DFT results

When unstrained MgTe (F-43m) is measured, the band gap is 3.5 eV (quoted in the Experimental column of Table 1). rev-vdW-DF2 gives MgTe (R-3m) (-3% uniaxial strain along [11-20]) a theoretical bandgap of 2.01 eV.
As measured, FeSi (P213) has a bulk modulus of 184.7 GPa (B20, powder, 300 K, X-ray diffraction in diamond anvil cell). PBEsol, Reuss's bound at 300 K gives ε-iron monosilicide (P213) a B_R (300 K, PBEsol) of 230.2 GPa.
r²SCAN+U predicts that V2Si2O7 (P-1) has a bulk elastic modulus of 175 GPa.
evGW@r²SCAN predicts that Na2La2SbCl5 (I4/mmm) (under 1 GPa) has a theoretical bandgap of 0.19 eV.
r²SCAN+rVV10 gives K4Y3NpS8 (R-3m) a volume of 25.9 Å3/atom.
r²SCAN with HSE06 band edges gives the P_Si defect in K5Y2Si4O13F (P21/m) (2e (0.21, 0.25, 0.08), under optimal growth conditions for forming this defect) a formation energy for E_F in the middle of the band gap of 0.05 eV.
r2SCAN meta-GGA predicts that Zr2AuC (Cmcm) has an unscreened plasma energy of the conduction electrons of 3.34 eV, a lowest principal unscreened plasma frequency of 2.90 eV, a lowest plasmon energy of 15.23 eV, a fraction of incident sunlight absorbed by an opaque specimen of 48 %, a T_vis of a 10 nm film of 29 % and an energy width ΔE of the hyperbolic window of 0.00 eV.
r²SCAN+rVV10 predicts that ordered LaSb0.75As0.25 (Cmmm) has an elastic stiffness constant C44 of 23.8 GPa, an elastic stiffness constant C55 of 63.5 GPa and an elastic stiffness constant C66 of 23.8 GPa.
r²SCAN+rVV10 with HSE06 band edges gives P-3m1 Ba3MgNb2O9(11-20) on P21/c Ba3As14(010) a valence band step from Ba3As14 to Ba3MgNb2O9 of -2.12 eV and a conduction band step from Ba3As14 to Ba3MgNb2O9 of 0.38 eV.
r²SCAN+rVV10 gives AuI3 (gold triiodide) (P-1) a volume of 37.5 Å3/atom.
rVV10 gives a free-standing 2D crystal of ordered GaSe0.5S0.5 (Cm) (2-layer-thick film) a cleaving energy of 0.32 J/m2.
r2SCAN meta-GGA gives the Ti_Co defect in L21 MnCo2Si (1 of 16 replaced) a mean density of states in a window of roughly ±0.4 eV centred on E_F of 0.309 states/eV per atom, a spin polarisation in the vicinity of the Fermi level of 52.30 %, a net spin magnetisation per cell of 41 μB and a maximum site-projected spin moment of 3.274 μB.
SCAN+rVV10 gives PtLi8 (I4/mmm) ((001) plane strained biaxially by -3.6%) a mean density of states in a window of roughly ±0.2 eV centred on E_F of 0.381 states/eV per atom.
r2SCAN meta-GGA predicts that Nd3MnGaS7 (P63) (temperature: 300 K) has a median heat-carrier MFP of 50 nm, a median v_g (heat carriers) of 2.4 km s⁻¹ and a median lifetime of heat-carrying phonons of 15 ps.
r²SCAN+rVV10 predicts that a-Hf28La9.8O45.4N16.8 (remark: a learned potential made the glass; this method failed its lab check; its conductivities tend to be low) has an Allen-Feldman thermal conductivity at room temperature of 0.769 W/m-K and a thermal diffusivity α at room temperature of 0.329 mm²/s.
r2SCAN meta-GGA predicts that CsSb(SO4)2 (P212121) has a formation energy per atom of -1.62 eV atom⁻¹.
r²SCAN with HSE06 band edges gives the H_i defect in Ag2HgSiS4 (Pmn21) (growth conditions giving the lowest defect formation energy) a defect formation energy at the valence band maximum (q = +1) of 0.24 eV and a defect formation energy at the valence band maximum (q = -1) of 2.97 eV.
r2SCAN meta-GGA predicts that RuSi2 (Cmce) (temperature: 600 K) has a median heat-carrier MFP of 28 nm, a median v_g (heat carriers) of 4.1 km s⁻¹ and a median lifetime of heat-carrying phonons of 6.4 ps.
r²SCAN and r²SCAN+rVV10 gives BiAlSe3 (Ama2) a highest LO frequency of the IR-active modes of 426 cm-1.
r²SCAN+rVV10 gives Sn2Sb2Te5 (P-3m1) a theoretical E_g (direct) of 0.35 eV and a theoretical E_g (with SOC) of 0.00 eV.
r2SCAN meta-GGA predicts that Ca2Ga3Al4Ge (P-4m2) has a ratio of absorption cross-section to particle volume for a small sphere suspended in water at wavelengths of 400 to 700 nm of 9.3 μm²/μm³ and a ratio of absorption cross-section to particle volume for a small sphere suspended in water at wavelengths of 700 to 1350 nm of 4.6 μm²/μm³.
r2SCAN meta-GGA predicts that ordered Mn3Ga0.5Al0.5 (P4/mmm) has an Al 3p orbital occupancy per atom of 2.8 and an occupied Al 3p band center relative to the Fermi level of -3.24 eV.
HSE06 hybrid DFT predicts that CeOBr2 (P21/m) has a theoretical bandgap of 2.22 eV.
r²SCAN + spin-orbit coupling gives p-type carriers in BeSnSb2 (I-42d) (remark: The undoped crystal's own electrons and holes change the coefficient by 10 μV/K or more up to 10¹⁹ per cm³ at 300 K, up to 10¹⁹ at 600 K and up to 10²⁰ at 900 K, and the second set's often at heavier doping and lower temperature too. Those values hang on the gap, and on giving electrons and holes the same relaxation time. r2SCAN usually makes a gap too narrow. HSE06 gives these bands a gap of 0.37 eV) a peak τ-scaled power factor σS²/τ at room temperature of 4.4 ×10¹⁰ W/(m K² s), a peak τ-scaled power factor σS²/τ at 600 K of 15 ×10¹⁰ W/(m K² s) and a peak τ-scaled power factor σS²/τ at 900 K of 32 ×10¹⁰ W/(m K² s).
r2SCAN meta-GGA predicts that Ruddlesden-Popper Sr2HfO4 has a formation energy per atom of -3.43 eV atom⁻¹.
HSE06 + spin-orbit coupling predicts that CB electrons in Bi4As2S3 (P-3m1) has a Seebeck coefficient α for a doping density of 1e+18/cm³ at 600 K of 55 μV/K and a Seebeck coefficient α for a doping density of 1e+20/cm³ at 600 K of -93 μV/K.
r²SCAN with HSE06 band edges predicts that the N_C defect in Y4C7 (P21/c) (Wyckoff site 2a, (x, y, z) = (0, 0, 0), atomic chemical potentials minimizing the defect formation energy) (remark: Its formation energy is below zero at every Fermi level, so either the crystal takes up this defect in bulk, or a competing phase that would limit it isn't listed) has a defect formation energy at the valence band maximum (q = +1) of -0.70 eV and a defect formation energy at the valence band maximum (q = 0) of -0.40 eV.
r²SCAN with HSE06 band edges gives the Co_Si defect in Ba5Si2N6 (P212121) (site at 0.19 0.63 0.81, multiplicity 4, Wyckoff letter a) (remark: further charges may be stable) a (2-/-) level relative to the valence band maximum of 2.19 eV and a (2-/-) level's depth below the conduction band minimum of 0.28 eV.
r2SCAN meta-GGA gives NaHg2O2Br (P6222) an energy above the hull (EAH) of 0.0 meV per atom, a crystal binding energy relative to isolated atoms of 2.41 eV atom⁻¹, a ρ_calc of 7.23 g/cm3 and a ΔE_f with SOC of -0.915 eV atom⁻¹.
r2SCAN meta-GGA predicts that Zr4Ti3 (P63/m) has a Zr-4d N(E_F) per eV per Zr atom of 0.70 and a Ti-3d N(E_F) per eV per Ti atom of 1.16.
r2SCAN meta-GGA gives YPdGe3 (Cmmm) an ε″ (interband, 0.5 eV) of 35, an ε″ (interband, 0.75 eV) of 31, an ε″ (interband, 1 eV) of 36, an ε″ (interband, 1.25 eV) of 26, an ε″ (interband, 1.5 eV) of 24 and an ε″ (interband, 2 eV) of 19.
r2SCAN meta-GGA gives Hf6CoRu5 (Immm) a density of electronic states at ε_F of 0.36 per eV per atom.